γ-Si3N4 (Fd-3m) by SCAN => E_form -1.14 eV per atom [lab value: formation enthalpy -776 kJ/mol (powder, oxide melt drop solution calorimetry)]
delafossite-structured PtCoO2(01−12)/Pt3Sn(111) interface by r2SCAN+rVV10 => interface separation energy 1.90 J m⁻², work of adhesion W_ad (at most 2γ_metal) 1.90 J m⁻², interfacial distance 2.01 Å
La3Sn (P63/mmc) by DFT-r2SCAN => E_form -0.54 eV per atom
Ta2Co3NiSi6 (R3m) by DFT-r2SCAN => density of states within about 0.4 eV of the Fermi energy 0.327 states/eV per atom
Li2CaRuF8 (No. 65) by DFT-r2SCAN => average volume per atom 12.3 Å³ per atom
Ag3NiF6 (No. 14) by r2SCAN+U => net spin moment 0.10 μB per atom
RuOCl2 (No. 71) by r2SCAN+rVV10 => specific heat c_v at 298 K 0.442 kJ/(kg K)
LaNb2Ga4 (I4/mmm) by DFT-r2SCAN => average interband ε₂ between 800 and 2500 nm 30
Tb2O3 (C2/m) by DFT-r2SCAN => single-crystal elastic constant C46 7.2 GPa
anatase titania (No. 141) by DFT-r2SCAN => electric field gradient V_zz at Ti 1.14 ×10²¹ V/m², asymmetry parameter of the electric field gradient at Ti 0.00, Ti quadrupolar coupling magnitude 6.80 MHz, maximum titanium nuclear quadrupole resonance (NQR) frequency 1.46 MHz, electric field gradient V_zz at O 1.91 ×10²¹ V/m², asymmetry parameter of the electric field gradient at O 0.54 [lab value: quadrupole coupling 4.79 MHz (for Ti, for ⁴⁹Ti, at room temperature, by nuclear magnetic resonance, on a powder); TiO2 (P42/mnm): field gradient asymmetry 0.19 (for Ti, at room temperature, by nuclear magnetic resonance, on a powder)]
V4Mo3Ru2 (No. 164) by PET-OMAD-S (machine-learned potential) (remark: without LO-TO splitting) => highest optical phonon frequency at Γ 261 cm-1
Pd5B2 (No. 15) by DFT-r2SCAN => electric field gradient V_zz at B 0.55 ×10²¹ V/m², asymmetry parameter of the electric field gradient at B 0.48, B quadrupolar coupling magnitude 0.541 MHz, maximum boron nuclear quadrupole resonance (NQR) frequency 0.281 MHz
MoPd4Cu (No. 47) by DFT-r2SCAN => single-crystal elastic constant C44 74.9 GPa, single-crystal elastic constant C66 113 GPa
SiO2 (silicon dioxide) (No. 122) by r2SCAN shifted to the HSE06 gap => refractive index in the long-wavelength limit 1.45, ion-clamped dielectric constant 2.11, optical constant n at 589 nm 1.46, Δn (long-wavelength limit) 0.005, birefringence at 589 nm 0.005, Abbe value 91 [lab value: SiO2 (amorphous): electronic permittivity 2.13; SiO2 (quartz, P3121): refractive index 1.553 (at 589.3 nm, 293 K), size of the birefringence 0.009 (approximate value)]
CoPd4 (No. 139) by DFT-r2SCAN => net spin moment 0.63 μB per atom
InICl2 (No. 12) by r2SCAN+rVV10 => m_e* 1.10 mₑ
ZrVSe2Te2 (P3m1) by vdW-DF2 => average volume per atom 29.4 Å³ per atom
ReAlGe (No. 107) by DFT-r2SCAN => vibrational free energy at 50 K 42 meV/atom, vibrational free energy at 100 K 40 meV/atom, vibrational free energy at 200 K 28 meV/atom, vibrational free energy at 298 K 5 meV/atom, vibrational free energy at 600 K -105 meV/atom, vibrational free energy at 1000 K -309 meV/atom
Nb2MnCo9 (No. 123) by r2SCAN+SOC => orbital moment of Nb for c-axis magnetisation -0.006 μB, μ_orb of Nb (spins ∥ a) -0.006 μB
SrMg9Au2 (No. 141) by DFT-r2SCAN => average volume per atom 22.7 Å³ per atom
CoPdPt6Ge4 (No. 6) by DFT-HSE06 (remark: doubtful: it includes the strain energy of another functional's geometry) => E_form -0.42 eV per atom
La2ZnMnO6 (No. 148) by r2SCAN+U => average volume per atom 11.8 Å³ per atom
Mg8CuAu2 (No. 12) by DFT-r2SCAN => theoretical bandgap 0.00 eV
Y2PSe (No. 141) by DFT-r2SCAN => spectral extent of optical hyperbolicity 0.00 eV, average interband ε₂ between 800 and 2500 nm 6.1